Simulation summary

ScGaBr6 in P312
functional: r²SCAN+D4
total magnetic moment per atom: 0.00 Bohr magnetons per atom

SrZnH4 in I4_1/a
functional: r²SCAN
volume: 12.4 Å³/atom

InGaBAs3 in Imm2
functional: GGA-PBEsol
lowest zone-center optical phonon frequency (negative if imaginary): 48.60 cm⁻¹

CuAu-ordered CuAlSe2
functional: HSE06+D3
volume: 20.9 Å³/atom
observed: CuAlSe2 (I-42d): volume = 21.54 Å³/atom (diffraction)

VNbCO in P3m1
functional: PET-MAD-S 1.6 (machine-learned potential)
B_0: 253 GPa

Sr2TiVO6 in P4/mmm, double counting: following, kelvin: 600
functional: PBEsol+DMFT at 600 K, paramagnetic
DMFT quasiparticle mass enhancement m*/m_b: 2.1
linear specific-heat coefficient γ (DMFT, per f.u.): 23.1 mJ/(mol K²)
max. long-lived local moment m_z (DMFT, PM phase): 0.7 μB
largest equal-time local moment along one axis in DMFT: 1.57 μB

AgCuI2 in Pccm
functional: optB86b-vdW
ΔE_f: -0.13 eV per atom

Cu2Al3AsSe4 in P-4m2
functional: r²SCAN
ΔE_f: -0.72 eV per atom

Pt2GeSi(100) slab in Pmn2_1, 5.4 Å thick film
functional: r²SCAN
mean nearest-neighbour distance: 2.408 Å
distance between the top and bottom atomic planes of the slab: 3.794 Å
minimum nearest-neighbour distance: 2.368 Å

Li2Mg6Si3 in Immm
functional: r²SCAN, from the optical spectrum
intraband plasma frequency: 4.99 eV

V2TeI2 in P6_3/mmc
functional: r²SCAN
total magnetic moment per atom: 0.00 Bohr magnetons per atom

BaHgO2 in R-3m
functional: HSE
remark: without LO-TO splitting
maximum zone-center phonon frequency (no LO-TO splitting): 653 cm⁻¹

Mg3CdZn2O6 in P3m1
functional: HSEsol
calculated largest energy gap near the Fermi level: 3.141 eV
calculated highest occupied to lowest unoccupied eigenvalue gap: 3.141 eV

CsBa2InPa2O9 in P3m1
functional: r²SCAN
volume: 16.6 Å³/atom

fluorite-type MnF2, double counting: following, kelvin: 600
functional: PBEsol+DMFT at 600 K
magnetic-ion share of the DMFT DOS at the gap edge where that share is smaller (0 if gapless or if a wide band sets the gap): 0.0 %
average long-lived magnetic moment of the Mn atoms from DMFT: 4.9 μB

IrRhNiAl3 in P4mm
functional: GGA-PBEsol
lowest zone-center optical phonon frequency (negative if imaginary): 106.1 cm⁻¹
phonon contribution to the basal-plane electrical resistivity at 300 K: 10.62 μΩ cm
ρ_c (phonon-limited, 300 K): 14.93 μΩ cm
dimensionless electron–phonon coupling λ_el-ph: 0.369
mean free path l_e of conduction electrons at 300 K: 21.66 nm

SrAlSi in P-6m2
functional: r²SCAN
volume: 24.9 Å³/atom

WS2 in P6_3/mmc, (0001) in-plane biaxial strain of +1.2%
functional: PBE+D3(BJ)
lowest zone-center optical phonon frequency (negative if imaginary): 29.48 cm⁻¹
average electronic part of the relative permittivity: 11.74
n_avg (long-wavelength limit, mean over directions): 3.427
observed: unstrained WS2 (3R, R3m): electronic permittivity = 6.8 (along c, 77 K, derived from reflectance at 0.83 um, liquid-nitrogen temperature); unstrained WS2 (layered, uniaxial, P63/mmc): refractive index = 2.44 (at 1550 nm, along c, spectroscopic ellipsometry)

AgAuBr2 in Pccm
functional: vdW-DF-cx
D_calc: 7.35 g cm⁻³
energy above the convex hull of competing phases: 20 meV atom⁻¹

MgGeN2 in P3m1, (0001) in-plane biaxial strain of +1.6%
functional: GGA-PBEsol
lowest zone-center optical phonon frequency (negative if imaginary): 159.9 cm⁻¹

IrTe in P63/mmc, no spin
functional: r²SCAN+rVV10
D_calc: 13.22 g cm⁻³
crystal binding energy relative to isolated atoms: 4.92 eV per atom
density of states at the Fermi level: 0.451 per eV per atom

layered LiRhO2 in R-3m, +1.6% uniaxial strain along [11-20], other dimensions held
functional: GGA-PBEsol
lowest zone-center optical phonon frequency (negative if imaginary): 109.3 cm⁻¹

GaAlSb2 in P-4m2, (001) in-plane biaxial strain of -1.2%
functional: HSE06@PBE
calculated minimum direct energy gap: 1.185 eV

TlBaBr3 in Pnma
functional: r²SCAN
total magnetic moment per atom: 0.00 Bohr magnetons per atom